DFT results

crystal, space group, method, result, measured
Cu3Al2GaO6, C2/m, DFT (PBEsol), ε∞ (isotropic average) 5.733; mean coefficient of linear thermal expansion at room temperature 6.419 ×10⁻⁶ K⁻¹; Grüneisen parameter at room temperature 1.091; constant-pressure heat capacity at room temperature 221.4 J/(mol K); entropy S at T = 298.15 K 214.9 J/(mol K); directionally averaged long-wavelength refractive index 2.394, -
SnSi3C4, P-43m, DFT (PBEsol), ε∞ (isotropic average) 8.017; mean coefficient of linear thermal expansion at room temperature 2.839 ×10⁻⁶ K⁻¹; Grüneisen parameter at room temperature 0.774; constant-pressure heat capacity at room temperature 120.72 J/(mol K); entropy S at T = 298.15 K 90.88 J/(mol K); directionally averaged long-wavelength refractive index 2.831, -
Sn3SiO8, Immm, DFT (PBEsol), ε∞ (isotropic average) 4.369; mean coefficient of linear thermal expansion at room temperature 4.660 ×10⁻⁶ K⁻¹; Grüneisen parameter at room temperature 1.031; constant-pressure heat capacity at room temperature 216.8 J/(mol K); entropy S at T = 298.15 K 196.4 J/(mol K); directionally averaged long-wavelength refractive index 2.090, -
Rb6Te2Se, Immm, DFT (PBEsol), ε∞ (isotropic average) 3.495; mean coefficient of linear thermal expansion at room temperature 28.42 ×10⁻⁶ K⁻¹; Grüneisen parameter at room temperature 1.331; constant-pressure heat capacity at room temperature 229.86 J/(mol K); entropy S at T = 298.15 K 490.32 J/(mol K); directionally averaged long-wavelength refractive index 1.869, -
MgO, Fm-3m, DFT (PBEsol), ε∞ (isotropic average) 3.164; mean coefficient of linear thermal expansion at room temperature 10.73 ×10⁻⁶ K⁻¹; Grüneisen parameter at room temperature 1.570; constant-pressure heat capacity at room temperature 37.70 J/(mol K); entropy S at T = 298.15 K 27.48 J/(mol K); directionally averaged long-wavelength refractive index 1.779, "electronic permittivity = 2.95 (table mostly at 300 K), linear thermal expansion coefficient = 11 10⁻⁶/K (polycrystal, 293 K), Grüneisen parameter = 1.53, heat capacity = 37.8 J/(mol K) (periclase, 298 K), standard entropy = 27 J/(mol K) (298.15 K, evaluated compilation), refractive index = 1.736 (visible spectrum)"
SrPb3F8, Pm-3m, DFT (PBEsol), ε∞ (isotropic average) 3.114; mean coefficient of linear thermal expansion at room temperature 22.90 ×10⁻⁶ K⁻¹; Grüneisen parameter at room temperature 2.271; constant-pressure heat capacity at room temperature 293.5 J/(mol K); entropy S at T = 298.15 K 410.9 J/(mol K); directionally averaged long-wavelength refractive index 1.765, -
Na3Y2LuS6, C2/m, DFT (PBEsol), ε∞ (isotropic average) 5.430; mean coefficient of linear thermal expansion at room temperature 17.13 ×10⁻⁶ K⁻¹; Grüneisen parameter at room temperature 1.403; constant-pressure heat capacity at room temperature 284.6 J/(mol K); entropy S at T = 298.15 K 370.7 J/(mol K); directionally averaged long-wavelength refractive index 2.330, -
rock-salt MgS, -, DFT (PBEsol), ε∞ (isotropic average) 5.479; mean coefficient of linear thermal expansion at room temperature 14.89 ×10⁻⁶ K⁻¹; Grüneisen parameter at room temperature 1.643; constant-pressure heat capacity at room temperature 45.98 J/(mol K); entropy S at T = 298.15 K 50.50 J/(mol K); directionally averaged long-wavelength refractive index 2.341, "electronic permittivity = 5.11 (rock-salt), linear thermal expansion coefficient = 14.6 10⁻⁶/K (cubic), heat capacity = 45.6 J/(mol K) (298 K), standard entropy = 50.33 J/(mol K) (298.15 K), refractive index = 2.271 (at 589 nm, 298 K)"
CsK3Br4, Pm-3m, DFT (PBEsol), ε∞ (isotropic average) 2.614; mean coefficient of linear thermal expansion at room temperature 41.97 ×10⁻⁶ K⁻¹; Grüneisen parameter at room temperature 1.713; constant-pressure heat capacity at room temperature 209.92 J/(mol K); entropy S at T = 298.15 K 422.08 J/(mol K); directionally averaged long-wavelength refractive index 1.617, -
Na5Li3Te4, P-43m, DFT (PBEsol), ε∞ (isotropic average) 4.594; mean coefficient of linear thermal expansion at room temperature 28.05 ×10⁻⁶ K⁻¹; Grüneisen parameter at room temperature 1.355; constant-pressure heat capacity at room temperature 295.3 J/(mol K); entropy S at T = 298.15 K 459.2 J/(mol K); directionally averaged long-wavelength refractive index 2.143, -
BeZn3S4, P-43m, DFT (PBEsol), ε∞ (isotropic average) 5.888; mean coefficient of linear thermal expansion at room temperature 6.567 ×10⁻⁶ K⁻¹; Grüneisen parameter at room temperature 0.819; constant-pressure heat capacity at room temperature 173.04 J/(mol K); entropy S at T = 298.15 K 205.76 J/(mol K); directionally averaged long-wavelength refractive index 2.426, -
RbKMg2F6, Fm-3m, DFT (PBEsol), ε∞ (isotropic average) 2.165; mean coefficient of linear thermal expansion at room temperature 18.87 ×10⁻⁶ K⁻¹; Grüneisen parameter at room temperature 1.511; constant-pressure heat capacity at room temperature 222.9 J/(mol K); entropy S at T = 298.15 K 249.5 J/(mol K); directionally averaged long-wavelength refractive index 1.472, -
Na4IBr3, Pm-3m, DFT (PBEsol), ε∞ (isotropic average) 3.066; mean coefficient of linear thermal expansion at room temperature 43.46 ×10⁻⁶ K⁻¹; Grüneisen parameter at room temperature 1.800; constant-pressure heat capacity at room temperature 208.64 J/(mol K); entropy S at T = 298.15 K 364.96 J/(mol K); directionally averaged long-wavelength refractive index 1.751, -
Na3LiTe2, Pn-3m, DFT (PBEsol), ε∞ (isotropic average) 4.517; mean coefficient of linear thermal expansion at room temperature 30.81 ×10⁻⁶ K⁻¹; Grüneisen parameter at room temperature 1.489; constant-pressure heat capacity at room temperature 149.88 J/(mol K); entropy S at T = 298.15 K 240.06 J/(mol K); directionally averaged long-wavelength refractive index 2.125, -
K4H3Cl, Pm-3m, DFT (PBEsol), ε∞ (isotropic average) 2.698; Grüneisen parameter at room temperature 1.345; constant-pressure heat capacity at room temperature 176.24 J/(mol K); entropy S at T = 298.15 K 247.68 J/(mol K); directionally averaged long-wavelength refractive index 1.643; optical birefringence (extraordinary minus ordinary) 0.000, -
rock-salt BaS, Fm-3m, DFT (PBEsol), ε∞ (isotropic average) 4.997; mean coefficient of linear thermal expansion at room temperature 12.92 ×10⁻⁶ K⁻¹; Grüneisen parameter at room temperature 1.439; constant-pressure heat capacity at room temperature 48.88 J/(mol K); entropy S at T = 298.15 K 79.00 J/(mol K); directionally averaged long-wavelength refractive index 2.235, "electronic permittivity = 4.64 (rock-salt), linear thermal expansion coefficient = 12 10⁻⁶/K (cubic, 298 to 1273 K), heat capacity = 49.37 J/(mol K) (298 K), standard entropy = 18.7 cal/(mol K) (298.15 K, low-temperature calorimetry), refractive index = 2.155 (at 589 nm, 298 K)"
Na3YLu2S6, C2/m, DFT (PBEsol), ε∞ (isotropic average) 5.470; mean coefficient of linear thermal expansion at room temperature 17.00 ×10⁻⁶ K⁻¹; Grüneisen parameter at room temperature 1.392; constant-pressure heat capacity at room temperature 284.8 J/(mol K); entropy S at T = 298.15 K 376.1 J/(mol K); directionally averaged long-wavelength refractive index 2.339, -
Ca2MoWO8, I-4, DFT (PBEsol), ε∞ (isotropic average) 4.022; mean coefficient of linear thermal expansion at room temperature 11.65 ×10⁻⁶ K⁻¹; Grüneisen parameter at room temperature 1.163; constant-pressure heat capacity at room temperature 229.8 J/(mol K); entropy S at T = 298.15 K 253.0 J/(mol K); directionally averaged long-wavelength refractive index 2.006, -